Calculations on tetragonal C1 Fe6 Ge2 (P4/mmm) with r2SCAN yield a real part of the dielectric function at 633 nm of -0.04 and an ε2 at 633 nm of 22.
With r2SCAN, we obtain for trigonal Ag1 Cr1 Np1 O6 (P-31c) a magnetic moment of 0.22 μB per atom.
Calculations on monoclinic Au1 Ge1 Sb1 (C2) with r2SCAN+rVV10 yield a small-sphere absorption in water over the 400–700 nm range of 7.7 μm²/μm³ and a small-sphere absorption in water over the 700–1350 nm range of 1.7 μm²/μm³.
With rev-vdW-DF2, we obtain for a (110) slab of cubic La1 Pt1 (Fm-3m) (12.6 Å film) a D(E) averaged from about 0.2 eV below to about 0.2 eV above EF of 0.568 states/eV per atom.
With r2SCAN, we obtain for YAgSe2 (P-421m) (at 300 K) a 50% thermal conductivity accumulation frequency of 29 1/cm and a 90% thermal conductivity accumulation frequency of 123 1/cm.
With r2SCAN, we obtain for C15 LuIr2 a volume per atom of 17.3 A^3/atom. In experiments on it, the volume is 17.25 Å³/atom (diffraction).
Calculations on Zr3TaC4 (Pm-3m) with r2SCAN yield a real part of the dielectric function at 633 nm of 9.1 and an ε2 at 633 nm of 9.5.
With PET-OMat-S+D3(BJ) (machine-learned potential), we obtain for Ga2SeS (P63mc) a volume per atom of 23.0 A^3/atom.